RuSb (Pnma) by DFT-r2SCAN → formation energy per atom -0.15 eV/atom
strontium phosphinate (Sr(H2PO2)2) (C2/c) by r2SCAN+rVV10 → D_calc 2.73 g/cm3, decomposition energy (negative if stable) 39 meV per atom, cohesive energy 4.36 eV/atom
MoSiC2 (R3m) by DFT-PBEsol → θD^el 634.9 K
HfTa2C3 (Immm), (010) surface, 9.0 Å film by optB88-vdW (remark: doubtful: it includes the strain energy of another functional's geometry) → surface energy γ 1.86 J m-2
potassium tetraoxorhenate(VII) (KReO4) (I4_1/a), temperature: 300 by DFT-r2SCAN → max. principal κL (300 K, BTE, r2SCAN) 0.99 W/(m·K), κ_lat along the lowest-conductivity axis (T = 300 K, BTE, r²SCAN) 0.95 W/(m·K), κph anisotropy ratio (max/min, 300 K, r2SCAN-BTE) 1.05, κL (avg., isotopically pure, 300 K, r2SCAN-BTE) 0.96 W/(m·K), relative coherence contribution to the lattice thermal conductivity at 300 K (BTE, r2SCAN) 21 %, r2SCAN BTE 4ph share of heat-carrying phonon scattering at T = 300 K 19 %
Zn3PF3 (Pm-3m) by DFT-r2SCAN → formation energy per atom -1.58 eV/atom
cadmium diphosphide (CdP2) (Pna2_1) by DFT-r2SCAN → D_calc 4.13 g/cm3, decomposition energy (negative if stable) -45 meV per atom, cohesive energy 2.82 eV/atom; vs measured: density = 4.19 g/cm³ (α, single crystal, directly measured density)
Sc2HfO5 (Cmcm) by DFT-PBE → D_calc 5.29 g/cm3, decomposition energy (negative if stable) -6 meV per atom, cohesive energy 7.31 eV/atom
Rb2TlLuF6 (P1) by DFT-HSE06 → average volume per atom 21.2 A^3/atom
Pt5InAs (P4/mmm) by DFT-r2SCAN → net magnetic moment μ 0.00 μB per atom
Pd3PbBiS2 (R-3m) by DFT-r2SCAN → calculated bandgap 0.00 eV
AgIn3 (P-6m2) by DFT-PBEsol → product of resistivity and electron mean free path along the c direction 9.001 10⁻¹⁶ Ω m²
In2TeSe, 2D sheet, 180°-twisted bilayer, Se-on-In stacking by PBE+D3(BJ) (remark: doubtful) → ionization energy 5.10 eV
BiNbO2Cl4 (Pm) by DFT-HSE06 → calculated bandgap 0.97 eV
Zr6RuBi2 (P-62m) by DFT-PBEsol → logarithmic average phonon frequency ω_log 11.1 meV, clean-limit London penetration depth 90 nm, coherence length ξ of the defect-free superconductor 36 nm, Fermi-surface variation of the superconducting energy gap Δ 45 %, electron–phonon coupling constant times mean square phonon energy 158 meV²
In4Te3S (Cmmm), (001) biaxial strain, ε∥ = +1.6%, ε⊥ = 0 by DFT-PBE (remark: doubtful: the gap is so narrow that the bands may be inverted) → direction-averaged hole mass mh (harmonic mean) 0.389 m_e
Eu3SiO (Pnma) by DFT-PBE → D_calc 7.03 g/cm3, decomposition energy (negative if stable) -13 meV per atom, cohesive energy 4.11 eV/atom, density of states at the Fermi level 0.42 per eV per atom
NaAlV2O7 (P2_1/c) by DFT-r2SCAN → D_calc 2.92 g/cm3, decomposition energy (negative if stable) 44 meV per atom, cohesive energy 5.73 eV/atom
HoMg2Au4 (I4/mmm) by vdW-DF3-opt2 → D_calc 12.46 g/cm3, decomposition energy (negative if stable) 53 meV per atom, density of states at the Fermi level 0.47 per eV per atom
hexagonal-diamond Ge (P63/mmc), at 1.5 GPa by PET-OMAD-S (machine-learned potential) → average volume per atom 22.3 A^3/atom; vs measured: Ge (Fd-3m) at ambient pressure: volume = 22.64 Å³/atom (298 K, diffraction)
CsLi3Cd2Se4 (Imm2) by DFT-r2SCAN → D_calc 4.44 g/cm3, decomposition energy (negative if stable) 35 meV per atom, cohesive energy 2.94 eV/atom
KNiCl3 (I4/mcm) by r2SCAN+U+rVV10 → largest atomic magnetic moment 1.64 μB, magnetization 0.00 T, ferromagnetic stabilization energy relative to the lowest competing magnetic order -116 meV per magnetic atom
AuScS2 (R-3m) by r2SCAN+rVV10 → static dielectric constant ε0 12.0
lithium metathiogermanate (Li2GeS3) (C2/m) by DFT-r2SCAN → clamped-ion dielectric permittivity ε(∞) 6.88, min ω_opt(Γ) 110 cm-1, highest Γ-point phonon frequency including LO–TO splitting 413 cm-1, frequency of the softest polar mode 140 cm-1, static birefringence 1.19
monoclinic Sr2CdWO6 by r2SCAN+rVV10 → D_calc 6.97 g/cm3, decomposition energy (negative if stable) -9 meV per atom, cohesive energy 5.76 eV/atom
KZnSb (P-6m2), +4.5% biaxial strain parallel to (0001) by DFT-PBEsol → lowest ω_opt(Γ) (< 0 if imaginary) 80.06 cm-1
Ra2HgBi2 (I4/mmm) by r2SCAN+rVV10 → D_calc 7.26 g/cm3, cohesive energy 2.51 eV/atom, density of states at the Fermi level 0.011 per eV per atom
beta-dipotassium ditelluride by an independent-particle absorption spectrum (r2SCAN+rVV10, shifted to HSE06's gap) → optical birefringence at 589 nm 1.242, n at 589 nm 2.48, calculated optical absorption edge minus bandgap 0.03 eV
HoNiB4 (Pbam) by DFT-r2SCAN → D_calc 7.78 g/cm3, decomposition energy (negative if stable) 48 meV per atom, density of states at the Fermi level 0.29 per eV per atom
NaRuO3 (Pnna), double counting: following, kelvin: 600 by PBEsol+DMFT at 600 K → magnetic-ion contribution to the states at the poorer edge of the DMFT gap (0 if there is no gap or a wide band sets it) 0.0 %
Y2Co15Cu2 (C2/m) by DFT-r2SCAN → largest atomic magnetic moment 1.96 μB, magnetization 1.21 T, modulus of the electron spin polarization P(EF) 55 %, ferromagnetic stabilization energy relative to the lowest competing magnetic order 100 meV per magnetic atom
LiFe2SbO6 (Fdd2) by r2SCAN+U → D_calc 5.11 g/cm3, decomposition energy (negative if stable) 115 meV per atom